DFT-r2SCAN run on RhMgBaSi (#129) finished: mean atomic volume = 27.4 Å³ per atom
DFT-r2SCAN run on Ba3O (#67) (remark: the magnetic order is undecided) finished: largest atom-resolved magnetic moment = 0.13 Bohr magnetons, μ0M = 0.02 T, unsigned degree of spin polarisation at EF = 41 %
DFT-r2SCAN run on InAuNb2 (#139) finished: Nb-site Vzz = 3.27 ×10²¹ V/m², electric field gradient asymmetry η at the niobium nucleus = 0.00, absolute value of the nuclear quadrupole coupling constant of niobium = 25.3 MHz, highest-frequency Nb NQR line = 4.22 MHz, In-site Vzz = -14.3 ×10²¹ V/m², electric field gradient asymmetry η at the indium nucleus = 0.00
MACE-MPA-0 (machine-learned potential) run on Cd3Hg2Se4Te (Cm) finished: formation energy per atom = -0.44 eV per atom
DFT-r2SCAN run on Y2CuGa3 (P3m1) finished: resistivity–mean free path product along the worst axis = 109 ×10⁻¹⁶ Ω m²
r²SCAN+U run on GaFeMnO4 (#74) finished: one-dimensional rms displacement of Mn atoms at 0 K = 0.042 Å, one-dimensional rms displacement of Fe atoms at 0 K = 0.039 Å, one-dimensional rms displacement of Ga atoms at 0 K = 0.037 Å, one-dimensional rms displacement of O atoms at 0 K = 0.053 Å
DFT-HSE06 run on Ca3TeSe2 (#164) finished: theoretical bandgap energy = 2.29 eV
DFT-r2SCAN run on VHfGe (#129), hafnium–vanadium anti-site defect pair, charge: 0 finished: total energy change on exchanging the positions of two nearby atoms = 1.89 eV
HSE06+SOC run on HfZrO4 (P-1), electrons finished: S at carrier concentration 1e+18 cm⁻³ and T = 300 K = -581 μV/K, S at carrier concentration 1e+19 cm⁻³ and T = 300 K = -383 μV/K, S at carrier concentration 1e+20 cm⁻³ and T = 300 K = -195 μV/K, S at carrier concentration 1e+21 cm⁻³ and T = 300 K = -63 μV/K
DFT-r2SCAN run on PdTiGe (#216), neutral Ge vacancy (VGe), supercell size: 48 atoms finished: total spin moment ms of the cell = 2 Bohr magnetons, highest spin magnetic moment among all atomic sites = 0.292 Bohr magnetons
r²SCAN+U+rVV10 run on Rb6Mn3Cl14 (P3) finished: effective density of states for holes at room temperature = 2.1e+20 per cm³, VB1–VB2 splitting in the spin channel of the VBM = 0.00 eV, energy offset to the valence-band maximum of the other spin channel = 0.96 eV
r²SCAN+rVV10 run on AuLa4Se3 (#13) finished: electronic DOS at the Fermi energy = 0.73 per eV per atom
r²SCAN+D3(BJ)-ATM run on RbCsH2Te2 (#6), superlattice, 1/1 stacking finished: harmonic average of the effective mass of holes over crystal directions = 0.776 m_0, frequency of the highest optical mode at Γ in the computed cell = 2071 cm^-1
r²SCAN+rVV10 run on In2NpBr4F2 (C2/m) finished: In-site Vzz = -2.71 ×10²¹ V/m², electric field gradient asymmetry η at the indium nucleus = 0.23, absolute value of the nuclear quadrupole coupling constant of indium = 50.6 MHz, highest-frequency In NQR line = 8.40 MHz, Br-site Vzz = -12.8 ×10²¹ V/m², electric field gradient asymmetry η at the bromine nucleus = 0.65
DFT-r2SCAN run on PtSr4O6 (#167) finished: Pugh ratio (K/G) = 1.92, longitudinal sound velocity = 5.23 km/s, vt = 2.90 km/s, mean sound velocity vm = 3.23 km/s, Debye temperature TD = 391 K, κ_min = 1.0 W/mK
r²SCAN+rVV10 run on Sn2GeF8 (#12) finished: formation energy per atom = -2.56 eV per atom
DFT-r2SCAN run on Mo2AsP3 (Cm) finished: Mo 4d partial density of states at the Fermi level per eV per Mo atom = 0.36, As 4s partial density of states at the Fermi level per eV per As atom = 0.006, As 4p partial density of states at the Fermi level per eV per As atom = 0.059, P 3p partial density of states at the Fermi level per eV per P atom = 0.049
ωB97X run on Au4NaRbP2 (#82) finished: theoretical bandgap energy = 4.67 eV
DFT-r2SCAN run on Ni3Ir8 (#12), external pressure of 7.5 GPa finished: maximum distance from Ir to its first-shell neighbors = 2.704 Å, dilatation ΔV/V = -2.095 %
DFT-r2SCAN run on CaWO4 (I41/amd) finished: Ca-site Vzz = 3.15 ×10²¹ V/m², electric field gradient asymmetry η at the calcium nucleus = 0.00, absolute value of the nuclear quadrupole coupling constant of calcium = 3.11 MHz, highest-frequency Ca NQR line = 0.667 MHz, W-site Vzz = -14.3 ×10²¹ V/m², electric field gradient asymmetry η at the tungsten nucleus = 0.00
SCAN run on L12 Pd3La finished: a-axis lattice constant = 4.186 Å [experimental value: a = 4.225 Å (diffraction)]
DFT-r2SCAN run on Ca3NpO6 (R-3) finished: formation energy per atom = -3.33 eV per atom
DFT-r2SCAN run on FeMnNpU (#216) finished: U 6d partial density of states at the Fermi level per eV per U atom = 0.21, U 5f partial density of states at the Fermi level per eV per U atom = 1.20, Np 6d partial density of states at the Fermi level per eV per Np atom = 0.059, Np 5f partial density of states at the Fermi level per eV per Np atom = 1.12, Mn 3d partial density of states at the Fermi level per eV per Mn atom = 0.65, Fe 3d partial density of states at the Fermi level per eV per Fe atom = 0.88
r²SCAN+rVV10 run on Pm-3m LaPd3(111) on Fd-3m PrMg2(111) finished: interface separation energy = 2.51 J/m2, minimum distance across the interface d_min = 2.81 Å, work function difference (LaPd3 minus PrMg2) = 0.450 eV